First-principles data

According to revM11, Hg₂Mg₂S₃Te (R3m, rhombohedral) has a calculated band gap of 5.62 eV.
At the PBEsol+DMFT level, Mn₂ScB₆ (Immm, orthorhombic) (keeping the YMn₂B₆ lattice) shows a calculated band gap of 0.00 eV.
According to DFT-HSE06, ScRb₃O₃ (C2/m, monoclinic) has a calculated band gap of 4.02 eV.
According to DFT-PBEsol, the (100) surface of Ta₃Hf₂Si₄ (P2₁/c, monoclinic) (12.8-Å-thick slab) has a calculated band gap of 0.00 eV.
According to r2SCAN+rVV10, C₁₃H₂₀ClGaN₂O₂ (P-1, triclinic) has a calculated band gap of 3.14 eV.
According to DFT-PBEsol, MoVF₆ (R-3, rhombohedral) (+2.25% uniaxial strain parallel to [11-20]) has a calculated band gap of 0.00 eV.
At the DFT-HSE06 level, Cs2NaEuCl6 (Fm-3m) shows a calculated band gap of 2.53 eV. In experiments on Cs2NaEuCl6 (Fm-3m), the optical gap is 3.61 eV (nanostructure, UV-vis absorption).
According to DFT-HSE06, LiMg4RhF12 (I41md) has a calculated band gap of 4.52 eV.
According to DFT-r2SCAN, In₃Hg₂AuLi₃ (P-62m, hexagonal) has a calculated band gap of 0.00 eV.
According to sX-LDA, BaSr3Mg2As4 (Cm) (on the lattice of BaSr3Mg2P4) has a calculated band gap of 1.36 eV.
At the DFT-HSE06 level, Cs4H2BrF (Imma) shows a calculated band gap of 4.08 eV.
According to DFT-HSE06, a randomly substituted solid solution of Cu₂CdSiSe₂S₂ (Pmn2₁, orthorhombic) has a calculated band gap of 1.92 eV.
At the r2SCANh level, InWO₄ (P-3m1, trigonal) (biaxial ε∥ = -1%, (10-10) plane) shows a calculated band gap of 4.97 eV.
At the r2SCAN+rVV10 level, In₅Li₂As₃Te₄ (I-4m2, tetragonal) shows a calculated band gap of 0.82 eV.
At the DFT-HSE06 level, Ba₃P₄ (Fdd2, orthorhombic) shows a calculated band gap of 1.11 eV.
According to DFT-HSE06, PtIr₂Rh₆ (C2/m, monoclinic) has a calculated band gap of 0.00 eV.
At the r2SCAN+rVV10 level, ReTl₆Cl₁₂ (R-3, rhombohedral) shows a calculated band gap of 0.00 eV.
At the DFT-PBEsol level, Sr₃Ge₂O₇ (I4/mmm, tetragonal) shows a calculated band gap of 1.66 eV.
At the r2SCAN+rVV10 level, C₁₇H₁₇BrO₄ (P-1, triclinic) shows a calculated band gap of 3.01 eV.
At the DFT-HSE06 level, MoScO₂ (C2/c, monoclinic) shows a calculated band gap of 0.00 eV.
According to DFT-HSE06, FeYC (P4/nmm, tetragonal) has a calculated band gap of 0.00 eV.
At the DFT-HSE06 level, C₂₀H₂₈N₆O₆S₂ (P-1, triclinic) shows a calculated band gap of 3.81 eV.
According to DFT-HSE06, Y2AlN3 (Immm) (+0.8% biaxial strain in the (010) plane) has a calculated band gap of 1.61 eV.
According to DFT-HSE06, Cu₂SrGeS₄ (I-42m, tetragonal) has a calculated band gap of 1.97 eV. Measurements on Cu2SrGeS4 (trigonal) find a band gap of 2.8 eV.
At the MS-PBEl level, cuprostibite (dicopper antimonide) shows a calculated band gap of 0.00 eV. As measured, it has a band gap of 0 eV (a metal, no gap).
At the r2SCAN+rVV10 level, La₃As₄ (I4/mmm, tetragonal) shows a calculated band gap of 0.00 eV.
At the an optimally tuned hybrid with spin-orbit coupling level, rock-salt strontia shows a calculated band gap of 5.73 eV. When it is measured, the band gap is 5.77 eV.
At the DFT-r2SCAN level, YMnO3 (P63cm) shows a calculated band gap of 1.00 eV. When it is measured, the optical gap is 1.35 eV (powder, absorption edge).
At the DFT-r2SCAN level, LaCa6 (R-3) shows a calculated band gap of 0.00 eV.
According to HISS, the (100) surface of BaTeSe (Imm2, orthorhombic) (8.7-Å-thick slab) has a calculated band gap of 0.00 eV.
According to DFT-HSE06, SrBa₂S₃ (Immm, orthorhombic) has a calculated band gap of 3.18 eV.
At the DFT-HSE06 level, InNi₁₂Si₃ (P4/mmm, tetragonal) shows a calculated band gap of 0.00 eV.